Simulation summary

strontium titanium niobium oxide (Sr$_3$TiNb$_2$O$_{10}$) in Cmcm | PBEsol | average volume per atom 13.0 Å^3/atom
tetragonal SrHfO$_3$ in I4/mcm | PBE0 | computed E$_g$^dir 6.55 eV | calculated density 7.62 g/cm³ | energy above the convex hull of competing phases 8 meV per atom [measured: SrHfO3 (Pnma): band gap 6.1 eV (film, spectroscopic ellipsometry); SrHfO3 (orthorhombic perovskite, Pnma): density 7.6 g/cm³]
CdZnSe2 in R3m, start: r²SCAN | derived from G₀W₀@r2SCAN | computed absolute deviation of the G₀W₀ quasiparticle gap from 1.7 eV 0.31 eV
YOBr in P4/nmm | r²SCAN | high-frequency relative permittivity 3.78 | frequency of the softest optical mode at the Brillouin-zone center 66 cm-1 | frequency of the highest optical mode at the Γ point (LO–TO splitting included) 597 cm-1 | mean polar phonon frequency 89 cm-1
silver sulfide (Ag$_3$S$_8$) in R$\bar{3}$ | r2SCAN, from the optical spectrum | plasma frequency of the Drude term 4.15 eV
La-Pt-Pb-Bi compound La$_2$Pt$_3$Pb$_2$Bi$_2$ in P3m1 | r2SCAN+rVV10 | B$_0$ 84 GPa
ThPt2 in Pnma | PBE | calculated density 16.09 g/cm³ | energy above the convex hull of competing phases 117 meV per atom | atomization energy per atom 6.90 eV/atom | density of states at the Fermi level 0.47 per eV per atom
TiNF in P4/nmm | r²SCAN | high-frequency relative permittivity 7.94
CsCl-type TiRu, at 3 gigapascals | PBEsol | ρ(300 K) 4.9 μΩ·cm
ZrSSe in P3m1, isolated sheet, number of layers: 4 | PBE+D3(BJ) | cleaving energy 0.45 J/m^2
MgTiTeCl3 in P3m1 | r2SCAN+U+rVV10 (remark: the magnetic order is undecided) | net magnetic moment μ 0.17 μ_B/atom
CsRbHgCl4 in Ama2 | r²SCAN | calculated density 3.69 g/cm³ | energy above the convex hull of competing phases 23 meV per atom | atomization energy per atom 2.66 eV/atom
titanium platinum selenide (Ti$_2$Pt$_3$Se$_{10}$) in P$\bar{3}$m1 | LDA (remark: doubtful) | density of states N(E) averaged over approximately E$_F$ ± 0.4 eV 0.321 states/eV per atom
magnesium platinum germanide (MgPtGe) in F$\bar{4}$3m | r²SCAN | calculated density 8.81 g/cm³ | energy above the convex hull of competing phases 31 meV per atom | atomization energy per atom 4.37 eV/atom | density of states at the Fermi level 0.43 per eV per atom
LiMg2AlF8 in Cmm2 | r²SCAN | computed energy gap 8.15 eV
HfTi3B4C2 in P63/mmc, no spin | r²SCAN | average volume per atom 9.7 Å^3/atom